- cubic Cs$_{3}$RbH$_{4}$ in No. 221: PBE+D4 transverse acoustic velocity v$_{T}$ in polycrystalline form 1.576 km/s, θ$_{D}$ from elastic constants 165.6 K
- cubic BeIn$_{2}$At$_{4}$ in No. 227: HSE06 hybrid DFT theoretical bandgap energy 0.81 eV
- bcc lithium: DFT (PBE) mean atomic volume 20.3 Å^3/atom [experiment: volume 21.05 Å³/atom (20 K, diffraction)]
- monoclinic KNb$_{3}$O$_{4}$N$_{2}$ in No. 8, treated as non-magnetic: r2SCAN+rVV10 ρ$_{calc}$ 4.16 g/cc, cohesive energy of the solid 6.24 eV per atom
- silver, biaxially strained by -1% in the (001) plane: DFT (PBEsol) mean atomic volume 16.6 Å^3/atom [experiment: unstrained Ag (Fm-3m): volume 17.05 Å³/atom (293 K, diffraction)]
- omega-phase titanium, pressure: 3 GPa: PET-OMAD-S (machine-learned potential) (remark: without LO-TO splitting) ω$_{max}$(Γ) 211 cm-1
- nickeline (NiAs) in P63/mmc, at 8 GPa: DFT (PBEsol) cell length a 3.545 angstrom, c lattice constant 4.873 angstrom, ρ$_{calc}$ 8.367 g/cc, mean NN distance 2.382 angstrom, minimum first-shell distance around As 2.382 angstrom, maximum first-shell As–neighbour separation r$_{max}$ 2.382 angstrom [experiment: NiAs (NiAs type, P63/mmc) at ambient pressure: a = 3.6, c = 5 Å; NiAs (niccolite, hexagonal, P63/mmc) at ambient pressure: density 7.77 g/cm³]
- orthorhombic Cs$_{2}$KAuO in No. 63: r2SCAN+rVV10 heat of formation -0.83 eV per atom
- Chevrel phase LiMo6Se8 in R-3: r2SCAN meta-GGA (remark: the magnetic order is undecided) maximum local magnetic moment 0.05 Bohr magnetons, μ_0M_s 0.02 T, abs((N_↑ − N_↓)/(N_↑ + N_↓)) at E$_{F}$ 10 %, energy of the lowest non-ferromagnetic order relative to the ferromagnetic state 0.0 meV per magnetic atom
- tetragonal MgHg$_{2}$ in No. 139: r2SCAN meta-GGA G 12 GPa, elastic modulus (E) 33 GPa
- hexagonal WMoN$_{2}$ in No. 187, same cell size and shape as TiMoN$_{2}$: r2SCAN meta-GGA theoretical bandgap energy 0.00 eV
- cubic Cu$_{3}$Ga (221) surface in No. 221: r2SCAN meta-GGA surface energy γ 1.43 J m-2
- K3Bi2Br9 in P321: r2SCAN+rVV10 heat of formation -1.30 eV per atom
- orthorhombic Hf$_{2}$SnO$_{6}$ in No. 65: an optimally tuned hybrid (PBE-based) tuned short-range exact-exchange admixture 25.4 %, spread Ω of the Wannier function used in the optimal tuning 0.87 Å²
- Mg3CuHg5 in I4mm: r2SCAN meta-GGA ρ$_{calc}$ 10.58 g/cc, formation energy with respect to competing phases 58 meV per atom, cohesive energy of the solid 1.35 eV per atom, electronic density of states at the Fermi level N(E$_{F}$) 0.32 per eV per atom
- trigonal TlTa$_{2}$Se$_{4}$ in No. 164: r2SCAN meta-GGA ρ$_{calc}$ 9.05 g/cc, cohesive energy of the solid 4.86 eV per atom, electronic density of states at the Fermi level N(E$_{F}$) 0.48 per eV per atom
- cubic radium iodide in No. 225, temperature: 300: r2SCAN+rVV10 κ$_{L}$ along the highest-κ direction at 300 K (r2SCAN, BTE) 1.27 W/m-K, r2SCAN BTE phonon thermal conductivity κ$_{ph}$ in the direction of poorest heat conduction at 300 K 1.27 W/m-K, κ$_{L}$ anisotropy (max/min) at 300 K from the r²SCAN phonon BTE 1.00, isotope-pure κ$_{ph}$ at T = 300 K, averaged over directions (BTE, r2SCAN) 1.27 W/m-K, ⟨Γ/ω⟩ (phonon BTE, r2SCAN, 300 K) 3.6 %, relative coherence contribution to the lattice thermal conductivity at 300 K (BTE, r2SCAN) 6 %
- KZn2As2 in P-3m1, #164: r2SCAN+rVV10, from the Fermi surface mean plasma energy ħω_p 3.10 eV
- hexagonal MgNi$_{3}$B$_{2}$ in No. 180: DFT (PBE) G 87 GPa, elastic modulus (E) 226 GPa
- rhombohedral Li$_{5}$Pt$_{3}$Sb$_{3}$ in No. 160: r2SCAN meta-GGA spectral width of the hyperbolic region 0.00 eV, C* (CIE L*C*h) 27, CIELAB lightness 83, color coordinate a* -9, b* (yellowness/blueness) 25, minimum plasma frequency over polarization directions 2.59 eV
- CdCN2 in R-3m: DFT (PBEsol) (remark: doubtful) orientation-averaged phonon thermal conductivity at 300 K 6.214 W/m-K, c-axis component of the lattice thermal conductivity tensor at 300 K 7.852 W/m-K, mean phonon thermal conductivity κ$_{ph}$ at 300 K, excluding phonon-isotope scattering 6.260 W/m-K
- fergusonite samarium niobate: r2SCAN meta-GGA heat of formation -3.44 eV per atom
- ZrVC2 in P4/mmm: PET-OMat-S (machine-learned potential) (remark: without LO-TO splitting) ω$_{max}$(Γ) 698 cm-1
- epsilon-Bi2O3 in Pccn: r2SCAN+rVV10 net spin moment 0.00 μ_B/atom